Calculated properties

With r2SCAN with HSE06 band edges, we obtain for Tb on the Cd site (Tb_{Cd}) in CdSiAsP (space group Cc, No. 9) (optimal growth conditions for forming the defect) a formation energy with Fermi level at valence band top (charge +1) of 0.96 eV, a formation energy with Fermi level at valence band top (charge 0) of 2.66 eV, a formation energy with Fermi level at valence band top (charge -1) of 4.54 eV and a formation energy with Fermi level at valence band top (charge -2) of 6.81 eV.
Calculations on K4Ac3PuS8 (space group R-3m, No. 166) with r2SCAN+rVV10 yield an energy of formation of -2.13 eV/atom.
With r²SCAN, we obtain for CaMgZn (space group Pnma, No. 62) a reflectance (450 nm) of 68 %, a reflectance (550 nm) of 79 %, a reflectance (633 nm) of 81 % and a reflectance (650 nm) of 81 %.
With r²SCAN, we obtain for Ba3Al2(HPO3)6 (space group R-3, No. 148) an energy above hull of 0.0 meV/atom, a cohesive energy of 5.21 eV/atom and a density of 3.58 g/cm³.
Calculations on C20H16Cl2N4O8Pt (space group P-1, No. 2) with r2SCAN+rVV10 yield a bulk modulus of 18 GPa.
Calculations on ZrSnO3 (space group R-3, No. 148) with HSE06+D3 yield a highest vibration at Γ, without the longitudinal shift, in HSE06 of 689 cm⁻¹, a share of the strongest infrared line in the strength of all, in HSE06 of 39 %, a strength of the strongest infrared line in HSE06 of 2386 km/mol per formula unit and a strength per volume of all the infrared lines in HSE06 of 74.53 km/mol per Å³.
With HSE06, we obtain for Sc3As2Bi (space group P-3m1, No. 164) a lowest optical phonon at the zone centre (negative if imaginary) of 90.38 cm⁻¹.
In experiments on CdS (F-43m), the volume is 24.81 Å³/atom (diffraction). With MACE-MPA-0 (machine-learned potential), we obtain for CdS (space group P42/mnm) a volume of 27.7 Å³/atom.
With HSE06, we obtain for Ra2TaMoO6 (space group Fm-3m, No. 225) a sizes of the largest moments within atomic spheres (Mo) of 1.70 μB.
Calculations on Mg4Cu3 (space group I4/mmm) with r²SCAN yield a volume of 16.6 Å³/atom.
With r2SCAN+rVV10, we obtain for Ba2ZnSnSe5 (space group Cmc2_1, No. 36) a nearest neighbours (Zn–Se) of 2.38 Å, a nearest neighbours (Sn–Se) of 2.62 Å and a nearest neighbours (Ba–Se) of 3.18 Å.
Calculations on CdMnCl4 (space group R-3m) with r2SCAN+U+rVV10 yield an effective density of valence states at 300 K of 2e+20 per cm³, a distance to the next valence band of its spin of 0.00 eV and a distance to the valence top of the other spin of 0.90 eV.
Calculations on the 237Np Mössbauer resonance in PaNpO4 (space group R-3m, No. 166) with r²SCAN yield an isomer shift against NpAl2 (Np) of 27 mm/s.
Calculations on the (101) ordered GaSb0.5As0.5 surface (space group I-42d, No. 122) (outermost layer half a plane of Ga, subsurface Sb, from the bulk band edges) with r2SCAN+rVV10 yield a surface electron affinity of 4.11 eV.
With r2SCAN+rVV10, we obtain for Ba4As2Se (space group Fd-3m, No. 227) a rms displacement along one axis at 298 K (Ba) of 0.154 Å, a rms displacement along one axis at 298 K (As) of 0.160 Å and a rms displacement along one axis at 298 K (Se) of 0.164 Å.
With r2SCAN+rVV10, we obtain for the 2D heterostructure WSe2/MoSeTe a binding energy of 17.4 meV/Å², a spacing of 3.75 Å and an interface dipole of 0.0484 eV.